Computed values

Ga1 Ir3 Si4 Y2 (P-4m2) | DFT (r2SCAN) | heat of formation -0.94 eV per atom
Ca2Fe7O11 (C2/m) | r²SCAN+U | Fe–O nearest-neighbor distance 1.92 Å | Ca–O nearest-neighbor distance 2.29 Å
WAlGe (F222) | DFT (r2SCAN) | average net Bader charge per W atom -0.99 e | average net Bader charge per Al atom 1.70 e | average net Bader charge per Ge atom -0.71 e
Ca2 Y1 Zn9 (R-3m) | DFT (r2SCAN) (remark: metallic, and in good metals electrons carry most of the heat) | Pugh's ratio B/G 1.75 | longitudinal sound velocity 4.60 km/s | vt 2.62 km/s | Debye-averaged speed of sound 2.91 km/s | Debye temperature θD 331 K | lower limit of lattice thermal conductivity 0.80 W m⁻¹ K⁻¹
Li3RhH6 (Pnma) | DFT (r2SCAN) (remark: has imaginary modes) | phonon ω_min (imaginary modes negative) -194 cm⁻¹ | max. phonon frequency 2111 cm⁻¹ | highest Γ-point LO phonon wavenumber 2110 cm⁻¹
La4 P2 Se1 Te1 (P2/m) | r²SCAN+rVV10 | interband ε2 at 0.5 eV 7.4 | interband ε2 at 0.75 eV 10 | interband ε2 at 1 eV 4.9 | interband ε2 at 1.25 eV 2.1 | interband ε2 at 1.5 eV 1.2 | interband ε2 at 2 eV 1.1
Pt2 S1 Se2 Te1 (P21), nanosheet, 4 layers | hybrid DFT (HSE06) | computed energy band gap 0.95 eV
Ga3AlP4 (P-43m), P vacancy | r²SCAN with HSE06 band edges (remark: further charges may be stable) | number of unpaired electrons in the +3 charge state 0.00 | number of unpaired electrons in the +1 charge state 0.00 | number of unpaired electrons in the 0 charge state 1 | number of unpaired electrons in the -1 charge state 0.00 | number of unpaired electrons in the -3 charge state 0.00
Amm2 KNbO3(010) on P42/mnm SnO2(110), fit 2 | r²SCAN+rVV10 with HSE06 band edges | Ev(KNbO3) - Ev(SnO2) -0.241 eV | Ec(KNbO3) - Ec(SnO2) 0.197 eV
tungsten sulfoselenide (WSeS) (P-3m1), point defect V_Se | r²SCAN+rVV10 with HSE06 band edges | acceptor level (0/-1) above Ev 1.05 eV | acceptor level (0/-1) below Ec 0.34 eV
Hf2 N2 O1 (P1), point defect Nb_Hf, site 1a at 0.0 0.51 0.5 | r²SCAN with HSE06 band edges (remark: further charges may be stable) | number of unpaired electrons in the +1 charge state 0.00 | number of unpaired electrons in the 0 charge state 1 | number of unpaired electrons in the -2 charge state 1
orthorhombic Bi2Se3 (Pnma), (201) surface, ending in Se over Bi, from the bulk band edges | hybrid DFT (HSE06) | E_vac − E_VBM 5.62 eV
K2PbP4O12 (I-4) | DFT (r2SCAN) | modulus of elasticity in shear 20.4 GPa | elastic modulus 49.6 GPa | ν 0.21 | volumetric mass density 3.53 g/cm^3 | incompressibility K 28.7 GPa | universal anisotropy index A^U 0.21 [experiment: density 3.524 g/cm³ (tetragonal, X-ray diffraction)]
Bi1 Cd1 I1 Se2 (C2/m) | r²SCAN+rVV10 shifted to the HSE06 gap | computed absorption onset relative to the band gap 0.24 eV | direct absorption edge (α = 10 μm⁻¹) 2.64 eV | direct absorption coefficient at 589 nm 0.026 per μm | ideal solar cell efficiency for a 0.5 μm thick absorber with direct absorption only 15.4 %
NaCl-type tin(II) telluride | r²SCAN+rVV10 | average volume per atom 31.7 Å³ per atom [experiment: volume 31.11 Å³/atom (diffraction)]
Co1 Mo1 Ti6 (I4/mmm) | DFT (r2SCAN) | maximum ρλ over the transport axes 24.3 ×10⁻¹⁶ Ω m²
Ac2 K3 S6 Sc1 (C2/m) | r²SCAN+rVV10 | average net Bader charge per K atom 0.81 e | average net Bader charge per Sc atom 1.91 e | average net Bader charge per Ac atom 2.05 e | average net Bader charge per S atom -1.41 e
Ba8 In2 Mg1 (C2/m) | DFT (r2SCAN) | average volume per atom 48.7 Å³ per atom
sodium aluminum carbonate hydroxide (NaAl(CO3)(OH)2) (Imma) | DFT (r2SCAN) | RMS atomic displacement (O, a axis, 298 K) 0.096 Å | b-axis RMS displacement of O at 298 K 0.118 Å | √⟨u_c²⟩ of O at 298 K 0.090 Å
TiFeRhAl (F-43m) | r²SCAN with HSE06 band edges | p-type pinning level above the valence band edge 0.25 eV | n-type doping limit below the CBM 0.86 eV
Hg1 Na4 P2 (R-3m), point defect Na_Hg | r²SCAN+rVV10 with HSE06 band edges (remark: further charges may be stable) | full width at half maximum of the emission band at 300 K for electron capture at charge 0 0.30 eV
(11-20)-oriented Bi1 Cs1 Li1 Tl1 surface (R3m), 7.3 Å film | HSE12 | computed energy band gap 0.91 eV
aluminum nitride (AlN), nearest-neighbor B_Al–N_i pair | hybrid DFT (HSE06) (remark: another spin is within 0.1 eV) | magnetic moment (q = +1) 2 μB
KIn(C2O4)2·4H2O (I41/a) | r²SCAN+rVV10 (remark: without LO-TO splitting) | highest-frequency Γ mode without LO–TO splitting 3647 cm⁻¹
SrSnO3 (Imma), +2.4% uniaxial strain along [010] | DFT (r2SCAN) | electron effective mass 0.33 m_0
Cs2Ce2VSe6 (C2/m) | r²SCAN+rVV10 | effective hole mass 13° away from the [10−1] direction 17 m_0 | effective mass of holes in the [101] direction 31 m_0 | hole effective mass along [010] 38 m_0
Ba(ClO4)2·3H2O (P63/m), (11-22) surface, ending in O over half a plane of H and 2 O | DFT (r2SCAN) | surface formation energy 0.18 J/m2
Cs1 O8 Rh1 S2 (P-3) | hybrid DFT (HSE06) | computed smallest direct gap 4.01 eV | computed Eg (with SOC) 3.98 eV
Cu5 Ga1 Ge1 (Cmcm) | DFT (r2SCAN) | interband ε2 at 0.5 eV 106 | interband ε2 at 0.75 eV 54 | interband ε2 at 1 eV 28 | interband ε2 at 1.25 eV 18 | interband ε2 at 1.5 eV 17 | interband ε2 at 2 eV 13
Ag6ReF12 (R-3) | DFT (r2SCAN) | computed energy band gap 0.00 eV
CsC4O3N2H4I (P-1) | DFT (r2SCAN) | mean atoms-in-molecules (AIM) basin volume for Cs 38.7 Å^3 | mean atoms-in-molecules (AIM) basin volume for C 5.9 Å^3 | mean atoms-in-molecules (AIM) basin volume for O 19.5 Å^3 | mean atoms-in-molecules (AIM) basin volume for N 14.8 Å^3 | mean atoms-in-molecules (AIM) basin volume for H 4.3 Å^3 | mean atoms-in-molecules (AIM) basin volume for I 57.7 Å^3
Co4Ni2Rh3 (C2/m) | DFT (r2SCAN) | PDOS(EF) of cobalt 3d orbitals per eV per atom of Co 0.93 | PDOS(EF) of nickel 3d orbitals per eV per atom of Ni 0.81 | PDOS(EF) of rhodium 4d orbitals per eV per atom of Rh 0.85